First-principles data

Ga2NbTaZn4 in #123, (113) surface plane by DFT (r2SCAN) → E_surf 1.77 J/m^2
F6GaTi in #2 by r²SCAN+U → ΔE_hull 0.0 meV atom⁻¹, density 3.84 g cm⁻³
Ge2O7ThYb in #5 by DFT (r2SCAN) → shortest Ge–O distance 1.75 Å, shortest Th–O distance 2.31 Å, shortest Yb–O distance 2.31 Å
Bi2CdO6 in #150 by DFT (r2SCAN) → E(VB) − E(VB−1) 0.00 eV
In2P4SnZn in #121, 300 K by DFT (r2SCAN) → lattice thermal conductivity along the a axis 38 W m-1 K-1, phonon thermal conductivity along b 38 W m-1 K-1, c-axis phonon thermal conductivity k_ph 39 W m-1 K-1
Hf0.52Nb0.31Ta0.17Ox glass by DFT (r2SCAN) (remark: a learned potential made the glass) → ε_s 17.980
Y4Mg3Co in P4/mmm by DFT (r2SCAN) → wavelength of the reflectance dip 550 nm, reflectivity at the bottom of the spectral dip 48 %
trigonal barium disilicide in #164 by r²SCAN+rVV10 → formation energy -0.46 eV/atom [experiment: BaSi2 (Pnma): formation enthalpy -140 kJ/mol, or -0.484 eV/atom (powder, Knudsen effusion vapour pressures)]
ordered Sc0.75In0.25N in #221, pressurized to 1.5 GPa by DFT (LDA) → volume per atom 11.2 Å³ per atom
CoGe3La in #107 by r²SCAN+D3 → magnetization M 0.00 μ_B/atom
KP (potassium monophosphide) in #19, valence-band holes by r²SCAN with spin–orbit coupling → thermoelectric power at 600 K and a carrier density of 1e+18 cm⁻³ 675 uV/K, thermoelectric power at 600 K and a carrier density of 1e+19 cm⁻³ 477 uV/K, thermoelectric power at 600 K and a carrier density of 1e+20 cm⁻³ 284 uV/K, thermoelectric power at 600 K and a carrier density of 1e+21 cm⁻³ 126 uV/K
YRhAg in P63/mmc by DFT (r2SCAN) → unscreened intraband plasma energy 4.72 eV, smallest principal Drude plasma energy ħω_p 4.37 eV, lowest plasmon frequency 11.40 eV, solar absorptivity of the opaque material 41 %, light transmittance τ_v of a 10 nm layer 20 %, width of the hyperbolic frequency range 0.00 eV
cubic indium(III) oxide, Al_{In}–C_{O} complex by hybrid DFT (HSE06) (remark: Al_In–C_O(+6) may not be converged) → (6+/4+) charge transition level above the VBM 1.53 eV, (6+/4+) charge transition level below the CBM 1.08 eV
CoIrLaSi2 in #119 by DFT (PBEsol) → formation energy -0.93 eV/atom
CoFeSi2Sr in #119 by DFT (r2SCAN) → mean atoms-in-molecules (AIM) charge on Sr 1.37 e, mean atoms-in-molecules (AIM) charge on Fe -0.31 e, mean atoms-in-molecules (AIM) charge on Co -0.53 e, mean atoms-in-molecules (AIM) charge on Si -0.27 e
C2MnS4Ta4 in #10 by DFT (r2SCAN) → bare plasma frequency ω_pl 3.61 eV, root mean square (RMS) electron velocity on the Fermi surface 5.55 ×10⁵ m/s, figure of merit ρ_0λ 22.3 ×10⁻¹⁶ Ω m², minimum plasma energy ħω_p 1.40 eV, ω_p,max 4.43 eV, figure of merit ρλ along the optimal transport axis 15.5 ×10⁻¹⁶ Ω m²
CuErO6Y2 in #2, neutral V_{O} defect, μ_O at the O-rich limit by DFT (r2SCAN) → formation enthalpy 2.22 eV
K4Ca(CN2)3 in Im-3m by hybrid DFT (HSE06) → calculated minimum direct band gap 5.25 eV, calculated band gap including spin-orbit coupling 4.92 eV
AuAsS4 in P-1, neutral Au vacancy (site 1 of 2), 36-atom cell by DD-PBE0 → calculated energy separation between the highest filled and lowest empty states 1.497 eV, net magnetic moment of the simulation cell (spin only) 1 μ_B, largest local spin magnetic moment μ_spin 0.250 μ_B
CaV0.125Zr0.875O3 in #62, disordered solid solution by r²SCAN+U → formation energy -3.58 eV/atom
Mg2Sr3Zn9 in #71 by DFT (r2SCAN) → V_zz at the Mg nucleus 0.61 ×10²¹ V/m², Mg quadrupolar asymmetry parameter η_Q 0.49, absolute value of eQV_zz/h at the magnesium nucleus 2.92 MHz, frequency of the uppermost Mg NQR line 0.839 MHz
AgF6GaZn in #163 by hybrid DFT (HSE06) → calculated minimum direct band gap 4.12 eV, calculated band gap including spin-orbit coupling 4.04 eV
O6PtRbTe in #149 by DFT (r2SCAN) → mean atoms-in-molecules (AIM) charge on Rb 0.92 e, mean atoms-in-molecules (AIM) charge on Pt 1.82 e, mean atoms-in-molecules (AIM) charge on Te 3.31 e, mean atoms-in-molecules (AIM) charge on O -1.01 e
GeLu2O5 in #62 by DFT (r2SCAN) → largest phonon frequency in the Brillouin zone 847 cm-1, highest long-wavelength LO phonon frequency ω_LO 847 cm-1, average phonon frequency ⟨ω⟩ 357 cm-1, first-moment Debye temperature 685 K, maximum phonon gap width Δω_max 16 cm-1, zero-point energy (ZPE) 66.5 meV atom⁻¹